tetragonal TlHgInTe4 in I-4 was studied in r2SCAN, where its volume equals 36.6 Å³/atom.

Within r²SCAN+rVV10, orthorhombic FeSeBr in Pca21 is found to have a volume of 26.8 Å³/atom.

monoclinic FeRuO4 in P21/c was studied in r²SCAN+U, where its volume equals 10.5 Å³/atom.

When LiPt2 (Fd-3m) is measured, the volume is 18.29 Å³/atom (diffraction). cubic LiPt2 in Fd-3m was studied in PBEsol, where its volume equals 16.5 Å³/atom.

Within r2SCAN, hexagonal Sr2Pd2SiP in P-6m2 is found to have a volume of 22.9 Å³/atom.

Within PBEsol, LaScCd2In2 in P3m1 is found to have a volume of 24.4 Å³/atom.

tetragonal La2Pt2Pb in P4/mbm was studied in r²SCAN+rVV10, where its volume equals 24.9 Å³/atom.

ScTi2VC4 in R-3m was studied in r2SCAN, where its volume equals 10.3 Å³/atom.

CdInGa3 in I4mm was studied in r2SCAN, where its volume equals 21.4 Å³/atom.

Within r²SCAN+U, orthorhombic CsFeTiO4 in Pmma is found to have a volume of 21.6 Å³/atom.

triclinic BeGaReO6 in P1 was studied in r²SCAN+rVV10, where its volume equals 14.2 Å³/atom.

Within r2SCAN, WMoC in I-4m2 is found to have a volume of 12.3 Å³/atom.